r²SCAN+rVV10 run on CsScS₂ (I4̄2d, tetragonal) finished: V/N = 32.8 Å3/atom
r²SCAN+rVV10 run on KMgSb (P4/nmm) finished: V/N = 31.4 Å3/atom [measured: volume = 31.65 Å³/atom (diffraction)]
DFT-HSE06 run on Zn₃ScN₃ (P6₃/mmc, hexagonal) finished: V/N = 11.4 Å3/atom
r²SCAN+rVV10 run on KAgZnS₂ (Cmme, orthorhombic) finished: V/N = 23.6 Å3/atom
DFT-r2SCAN run on Sr₃PtCd₅ (C2, monoclinic) finished: V/N = 27.4 Å3/atom
r²SCAN+U run on AgMnF₆ (P4/m, tetragonal) finished: V/N = 14.8 Å3/atom
r²SCAN+D4 run on LuMoO₄(IO₃) (P1̄, triclinic) finished: V/N = 15.3 Å3/atom
DFT-PBE run on TlPbI3 (Cmcm) finished: V/N = 43.6 Å3/atom [measured: volume = 40.81 Å³/atom (diffraction)]
DFT (LDA) run on Cu3Au-type Pt₃Sn finished: V/N = 15.7 Å3/atom [measured: volume = 16.00 Å³/atom (diffraction)]
DFT-r2SCAN run on KPt₄P (P1̄, triclinic), spin-paired calculation finished: V/N = 25.6 Å3/atom
DFT-r2SCAN run on YCdGe (P6₃/mmc, hexagonal) finished: V/N = 22.2 Å3/atom
r²SCAN+rVV10 run on antifluorite potassium hexachlororhenate(IV) finished: V/N = 25.6 Å3/atom [measured: volume = 26.64 Å³/atom (diffraction)]
GFN1-xTB (tight binding) run on SiGe (Pmma, orthorhombic) finished: V/N = 23.1 Å3/atom
PET-OMAD-S (machine-learned potential) run on AlYO₃ (P3m1, trigonal) finished: V/N = 11.9 Å3/atom [measured: AlYO3 (P63/mmc): volume = 12.34 Å³/atom (diffraction)]
r²SCAN+rVV10 run on RaBaPb (Pnma, orthorhombic) finished: V/N = 46.1 Å3/atom
r²SCAN+rVV10 run on ZrPdBi (F-43m) finished: V/N = 22.7 Å3/atom
DFT-PBE run on Ag (Fm-3m) finished: V/N = 17.8 Å3/atom [measured: volume = 16.87 Å³/atom (diffraction)]
DFT-r2SCAN run on Y₂NiIr (Fm3̄m, cubic) finished: V/N = 19.6 Å3/atom
DFT-PBEsol run on Sn₂GeSi (P4̄m2, tetragonal), +1% strain applied along the [001] axis finished: V/N = 27.8 Å3/atom
DFT-r2SCAN run on Cr₂O₅·H₂O (P1, triclinic) finished: V/N = 11.1 Å3/atom
SevenNet-0 (machine-learned potential) run on Al₃Co (Pm3̄m, cubic) finished: V/N = 13.8 Å3/atom
DFT-r2SCAN run on CaBeC (P4/nmm) finished: V/N = 14.5 Å3/atom
r²SCAN+rVV10 run on Na₂GeBr₄ (Fmm2, orthorhombic) finished: V/N = 28.8 Å3/atom
DFT-r2SCAN run on Mg6Ni16P7 (Fm-3m) finished: V/N = 11.7 Å3/atom